DFT results

crystal, symmetry, case, functional, remark, result, experiment
orthorhombic HgNaO4Re, "Cmcm, No. 63", -, r2SCAN+rVV10, -, number of 5d electrons per mercury atom in filled states 10; barycentre of the filled part of the Hg 5d band referenced to the valence band edge Ev -4.16 eV; number of 5d electrons per rhenium atom in filled states 3.9; barycentre of the filled part of the Re 5d band referenced to the valence band edge Ev -5.63 eV; number of 2p electrons per oxygen atom in filled states 4.7; barycentre of the filled part of the O 2p band referenced to the valence band edge Ev -3.43 eV, -
hexagonal PtSi2Y3Zn3, "P-62m, No. 189", -, r2SCAN, -, R(450 nm) 47 %; R(550 nm) 47 %; R(633 nm) 49 %; R(650 nm) 48 %, -
YAl7N8, Cm, "interstitial Al, in the growth that favours it most", r2SCAN with HSE06 band edges, -, midgap formation energy 3.27 eV, -
Hf9W4Se, P63/mmc, (11-20) surface, r2SCAN, -, surface energy γ 1.92 J/m², -
trigonal Ge8SiSn3, "P3m1, No. 156", +4.5% shear strain between [11-20] and [0001], r2SCAN, without LO-TO splitting, highest-frequency Γ mode without LO–TO splitting 370 cm^-1, -
cubic lead nickelate, "Fd-3m, No. 227", -, r2SCAN, -, compression modulus 164 GPa, -
trigonal CaIn2O2, "P-3m1, No. 164", -, r2SCAN, -, E_f -1.70 eV/atom, -
NiAs-type scandium monotelluride, -, -, LDA, -, average DOS within approximately ±0.4 eV of the Fermi level 0.839 states/eV per atom, -
Sr3W on HfO2, -, -, r2SCAN, a learned potential made the glass, work function Φ of the detached electrode 2.589 eV, -
NiFeCr4S8, F-43m, -, r2SCAN, -, perceptual lightness L* 62; a* 3; CIELAB b* 0.00; CIELAB chroma C* 3, -
KBe4Sb3, P4/mmm, -, HSE06, -, lowest zone-centre optic mode frequency (negative when imaginary) -102.7 cm^-1, -
Cu2O, Pn-3m, -, SevenNet-0 (machine-learned potential), -, V/N 13.1 Å3/atom, volume = 12.97 Å³/atom (diffraction)
trigonal MoS6Se2W3, "P3m1, No. 156", -, r2SCAN and r2SCAN+rVV10, signs depend on the cell's orientation, Pockels coefficient r33 0.25 pm/V; Pockels coefficient r51 0.10 pm/V; Pockels coefficient r13 0.04 pm/V; Pockels coefficient r22 0.01 pm/V, -
rhombohedral MoNbP3V, "R3, No. 146", -1.6% biaxial strain in the (0001) plane, r2SCAN, -, calculated energy band gap 0.00 eV, -
orthorhombic K4Se2SnTe2, "Pnma, No. 62", at 300 K, r2SCAN+rVV10, -, "single-grain lattice thermal conductivity κl (a axis, 100 nm grain) 0.28 W/m·K; κL along b in a single 100 nm grain 0.41 W/m·K; lattice thermal conductivity κL of an individual 100 nm crystallite along the c axis 0.32 W/m·K", -
PuIr2, Fd-3m, "neutral Ir-on-Pu antisite, 24-atom cell", LDA, -, average DOS within approximately ±0.4 eV of the Fermi level 2.036 states/eV per atom; electron spin polarization in an energy window around EF 66.47 %; M_tot per cell 30.8 μ_B; maximum spin magnetic moment on a single atom 4.589 μ_B, -
monoclinic CuSSe2SnY, "Cc, No. 9", -1.2% biaxial strain in the (100) plane, B3LYP, -, calculated energy band gap 2.49 eV, -
Ba2Ag3Zn4Sn, P-4m2, -, r2SCAN, -, elastic shear modulus 13.4 GPa; modulus of elasticity in tension 36.9 GPa; Poisson's ratio ν 0.38; density 6.84 g/cm^3; bulk modulus under hydrostatic loading 51.2 GPa, -
HfAuIn2, P4/mmm, -, r2SCAN, -, compression modulus 112 GPa, -
amorphous Se0.39Te0.38Ge0.23, -, -, r2SCAN+rVV10, a learned potential made the glass; this method failed its lab check; its conductivities tend to be low, Allen–Feldman (AF) thermal conductivity at T = 300 K 0.130 W/m·K; thermal diffusivity α at 300 K 0.110 mm²/s, -
orthorhombic GaIr2NiZn2Zr3, "Amm2, No. 38", -, r2SCAN, -, number of 3d electrons per zinc atom in filled states 9.9; band center ε_3d − EF of occupied Zn states -7.15 eV; number of 4s electrons per gallium atom in filled states 1.2; band center ε_4s − EF of occupied Ga states -6.92 eV; number of 4p electrons per gallium atom in filled states 2.5; band center ε_4p − EF of occupied Ga states -3.17 eV, -
hexagonal Ga2Sn, "P63/mmc, No. 194", -, r2SCAN, -, real part ε1 of the complex permittivity for 633 nm light -59; imaginary part of the dielectric constant at a wavelength of 633 nm 17, -
rhombohedral Fe2LuO4, "R-3m, No. 166", -, PBE0, -, E_f -2.37 eV/atom, -
ZrTi3N4, Pm-3m, "neutral N vacancy, site 1b at 0.5 0.5 0.5, N-rich", r2SCAN, -, formation energy before relaxation 3.14 eV; change in total magnetic moment 0.0 μ_B, -